{"formula": "EuBrCl", "sg": "Pnma", "xc": "r2SCAN meta-GGA", "magnetic moment [μB/atom]": 2.33}
{"formula": "tetragonal tantalum rhenium oxide (TaReO₆)", "sg": "P4, No. 75", "xc": "r2SCAN meta-GGA", "magnetic moment [μB/atom]": 0.00}
{"formula": "spinel ZnSc₂O₄", "xc": "r2SCAN meta-GGA", "remark": "without LO-TO splitting", "highest zone-center phonon [cm-1]": 633}
{"formula": "rhombohedral AlTiCN", "sg": "R3m, No. 160", "xc": "revTPSS", "density of states within about 0.2 eV of the Fermi level [states/eV per atom]": 0.063}
{"formula": "tetragonal thallium gallium telluride", "sg": "I4/mcm, No. 140", "xc": "r2SCAN+rVV10", "density [g/cm³]": 7.18, "energy above competing phases [meV/atom]": -75, "cohesive energy [eV/atom]": 3.04}
{"formula": "HgAs2O6", "sg": "P-31m", "xc": "G0W0 from r2SCAN (with r2SCAN's spin-orbit coupling added)", "computed least direct gap by G0W0 with spin-orbit coupling [eV]": 3.85, "computed excess of the least direct gap over the band gap by G0W0 with spin-orbit coupling [eV]": 0.79}
{"formula": "double perovskite barium zinc tungstate", "xc": "r2SCAN meta-GGA", "electronic permittivity by r2SCAN": 4.54}
{"formula": "tetragonal lanthanum iridium tin silicide (LaIr₂SnSi)", "sg": "P4/nmm, No. 129", "xc": "r2SCAN meta-GGA", "volume [Å³/atom]": 19.4}
{"formula": "hexagonal titanium dicarbide", "sg": "P6/mmm, No. 191", "case": "lattice parameters set to TiB₂ values", "xc": "DFT (PBEsol)", "mean distance to the nearest neighbour [Å]": 1.948, "mean distance from the C site to its 3 nearest neighbours [Å]": 1.742}
{"formula": "trigonal Pt-Ni compound Pt₃Ni₂", "sg": "P3̄m1, No. 164", "case": "lattice parameters set to Al₃Ni₂ values", "xc": "vdW-DF2", "density of states within about 0.2 eV of the Fermi level [states/eV per atom]": 1.958}
{"formula": "(001)-oriented alpha-cristobalite germania surface", "sg": "P4₁2₁2, No. 92", "case": "film 5.5 angstroms in thickness", "lab value": "bulk GeO2 (rutile, P42/mnm): band gap 4.68 eV (10 K, optical absorption)", "xc": "HSE06@PBE", "computed band gap [eV]": 3.91}
{"formula": "NaAcSb2Te", "sg": "P4/nmm", "xc": "r2SCAN+rVV10, for the best-conducting or the mean polarisation", "energy of the lowest plasmon for the best-conducting or the mean polarisation [eV]": 14.35}
{"formula": "TiCuSi", "sg": "Pnma", "xc": "r2SCAN+rVV10", "share of sunlight that a flat surface absorbs [%]": 47, "plasmonic quality −ε1/ε2 at 633 nm": 0.00, "reflectance at 633 nm [%]": 50, "transmittance of daylight through a film 10 nm thick [%]": 26, "contrast of the reflectance between polarisations at 633 nm [points]": 9, "mean ε2 of the transitions between bands from 800 to 2500 nm": 29.0}
{"formula": "MnPd3S4", "sg": "P-43n", "xc": "r2SCAN meta-GGA", "volume [Å³/atom]": 17.6}
{"formula": "tetragonal Co-Pd-Be compound CoPd₂Be₃", "sg": "P4/mmm, No. 123", "xc": "r2SCAN meta-GGA", "density [g/cm³]": 8.10, "cohesive energy [eV/atom]": 4.52, "states at Fermi level [per eV per atom]": 0.172}
{"formula": "trigonal titanium zirconium nitride (TiZr₂N₃)", "sg": "P3̄m1, No. 164", "xc": "DFT (PBEsol)", "resistivity times mean free path, ρλ (along c) [10⁻¹⁶ Ω m²]": 7.187}
{"formula": "triclinic Zn₂GaSe₃Br", "sg": "P1, No. 1", "xc": "r2SCAN+rVV10", "density [g/cm³]": 5.04, "energy above competing phases [meV/atom]": 17, "cohesive energy [eV/atom]": 3.10}
{"formula": "tetragonal YBi₂O₄Cl", "sg": "P4/mmm, No. 123", "xc": "HSE06 hybrid DFT", "formation energy [eV/atom]": -2.06}
{"formula": "Ta2WN3", "sg": "P-62m", "xc": "DFT (PBEsol)", "bulk modulus [GPa]": 338}
{"formula": "BaNb2Te4", "sg": "Pmm2", "xc": "r2SCAN+rVV10 with independent particles and G0W0's gap, where absorption reaches 1 per μm", "remark": "by direct transitions alone, 0.47 eV above the indirect gap", "photon energy at which absorption reaches 1 per μm [eV]": 0.96}
{"formula": "HfNI", "sg": "P21/m", "xc": "r2SCAN meta-GGA", "electronic permittivity": 5.24}
{"formula": "monoclinic barium monoferrite", "sg": "P2₁, No. 4", "lab value": "BaFe2O4 (hexagonal, P63/mmc): density 4.78 g/cm³ (298 K, X-ray)", "xc": "r2SCAN+U", "density [g/cm³]": 4.57, "energy above competing phases [meV/atom]": 12}
{"formula": "orthorhombic InSbPAs", "sg": "Pmm2, No. 25", "xc": "PET-OMAD-S (machine-learned potential)", "volume [Å³/atom]": 22.2}
{"formula": "rhombohedral potassium indium molybdenum oxide (KInMo₂O₈)", "sg": "R3̄, No. 148", "xc": "r2SCAN meta-GGA", "formation energy [eV/atom]": -2.11}